Computed values

crystal & space group & system & functional & remark & calculated optical gap [eV] & measured \\
\hline
rock-salt barium monoselenide & - & r2SCAN+rVV10 optimized structure & r2SCAN+rVV10 with independent particles and G0W0's gap, where absorption reaches 1 per μm & by direct transitions alone, 0.22 eV above the indirect gap & 3.80 & band gap 3.6 eV \\
DyVO$_{4}$ (dysprosium orthovanadate) & #141 & based on the r2SCAN crystal structure & r2SCAN with independent particles and HSE06's gap, where absorption reaches 1 per μm & 4f levels left out & 4.84 & optical gap 3.72 eV (roughly, at an unstated temperature, by diffuse reflectance, on a polycrystal) \\
chalcopyrite CdSnP2 & I-42d & on the r2SCAN+rVV10 structure & G0W0 and the Wannier-Mott model, for the lowest exciton, which may be dark or indirect & with the binding by the Wannier–Mott model & 1.16 & band gap 1.17 eV (chalcopyrite, direct, lowest interband transition A) \\
ZrGeTe$_{4}$ & #36 & r2SCAN+rVV10 optimized structure & G0W0 and the Wannier-Mott model, for the lowest exciton, which may be dark or indirect & estimated for the indirect exciton, with the direct one at 0.87 eV, and with the binding by the Wannier–Mott model & 0.76 & optical gap 0.5 eV (roughly, an indirect gap, at room temperature, from a Tauc plot, on bulk flakes) \\
NaSb & #14 & r2SCAN+rVV10 optimized structure & G0W0 and the Wannier-Mott model, for the lowest exciton, which may be dark or indirect & estimated for the indirect exciton, with the direct one at 1.29 eV, and with the binding by the Wannier–Mott model & 1.10 & band gap 0.82 eV \\
cristobalite-like boron orthophosphate & - & based on the r2SCAN crystal structure & r2SCAN with independent particles and HSE06's gap, where absorption reaches 1 per μm & by direct transitions alone, 0.97 eV above the indirect gap & 10.48 & - \\